Formula	Space group	Case	Functional	Volume [Å³ per atom]	observed
monoclinic CBr4	C2/c	at 6 GPa	rVV10	23	CBr4 (C2/c) at ambient pressure: volume = 31.88 Å³/atom (diffraction)
Ba₂Mg₃SnSb₃	P3̄m1, No. 164	-	r2SCAN	33	-